First-principles data

[r2SCAN meta-GGA] InB5O8(OH)2 in C2, no. 5: static relative permittivity = 8.0
[r2SCAN with HSE06 band edges] potassium erbium scandium oxide K4Er3ScO8 in R-3m, no. 166, Ho incorporated on the Er sublattice, in the growth that favours it most: E_f(q = 0, E_F = E_VBM) = 0.03 eV
[HSE06 hybrid DFT] Fe3Pt in Pm-3n, spins up-up-down: highest spin moment of any atom = 3.325 Bohr magnetons [observed: Fe3Pt (Cu3Au type, Pm-3m): ordered moment 2.7 μB (for Fe, 4.2 K, atomically ordered)]
[r2SCAN+rVV10] uranyl tellurite in Pbcm, no. 57: hole DOS effective mass = 2.1 m0, effective density of states for holes at T = 300 K = 7.8e+19 cm^-3, energy offset between the first and second valence bands = 0.07 eV
[DFT-LDA] aluminum diboride in P6/mmm, no. 191, +1% uniaxial strain along [0001]: near-Fermi-level density of states (DOS, window half-width ≈ 0.2 eV) = 0.124 states/eV per atom, strain energy = 1.285 meV per atom, σ (uniaxial, tension positive) = 4.720 GPa
[HSEsol] sodium lanthanum titanate in P4/mmm, no. 123, -1.6% uniaxial strain along [110]: calculated band gap E_g = 3.41 eV
[r2SCAN meta-GGA] barium iron ruthenium phosphide BaFeRuP2 in I-4m2, no. 119: largest local spin moment inside an integration sphere = 2.21 Bohr magnetons
[r2SCAN meta-GGA] calcium palladium antimonide Ca2Pd6Sb in C2/m, no. 12: G-modulus = 29.6 GPa, elastic modulus (E) = 81.4 GPa, negative ratio of transverse to axial strain = 0.37, ρ = 8.14 g/cm³, B = 107 GPa, A^U = 0.77
[r2SCAN meta-GGA] iron iridium silicide FeIrSi in Pnma, no. 62: Drude plasma frequency = 3.78 eV, root mean square (RMS) electron velocity on the Fermi surface = 3.43 ×10⁵ m/s, ρ_0 × λ = 14.2 ×10⁻¹⁶ Ω m², minimum plasma energy ħω_p = 3.53 eV, plasma frequency along the direction where it is highest = 4.12 eV, ρλ along the most favorable axis = 11.4 ×10⁻¹⁶ Ω m²
[r2SCAN meta-GGA] intermetallic Fe2Rh3Pd in P4/mmm, no. 123: first-neighbor distance r(Fe–Rh) = 2.52 Å, first-neighbor distance r(Rh–Pd) = 2.79 Å
[r2SCAN shifted to the HSE06 gap + spin-orbit coupling] Na2PtC2 in P-3m1: n_⊥c (λ = 589 nm) = 2.38, refractive index n_c at 589 nm = 3.21
[HSE06 hybrid DFT] strontium manganese tungsten oxide Sr2MnWO6 in C2/m, no. 12: largest magnitude of the magnetisation integrated over one Mn-centred atomic sphere = 4.21 Bohr magnetons [observed: Sr2MnWO6 (P21/c): ordered moment 4.54 μB (for Mn, 2.4 K, neutron powder diffraction)]
[r2SCAN meta-GGA] W2Mn2Fe2GaAl in P-4m2, no. 115: C11 = 328 GPa, C12 = 53.9 GPa, C13 = 120 GPa, C33 = 234 GPa, C44 = 139 GPa, C66 = 64.5 GPa
[MS-PBEl] ordered W0.5Mo2.5Al in P-4m2, no. 115, Mn incorporated on the W sublattice, 1 in 4: near-Fermi-level density of states (DOS, window half-width ≈ 0.4 eV) = 0.469 states/eV per atom
[r2SCAN meta-GGA] intermetallic KHg4Bi3 in P4/mmm, no. 123, -4.5% biaxial strain in the (001) plane, other dimensions held: average nearest-neighbor distance = 3.034 Å, minimum first-shell distance around Hg = 2.911 Å, maximum first-shell bond length around mercury = 3.126 Å
[HSE06 hybrid DFT] intermetallic NiAuAl4 in P3m1, no. 156 (remark: doubtful): near-Fermi-level density of states (DOS, window half-width ≈ 0.2 eV) = 0.209 states/eV per atom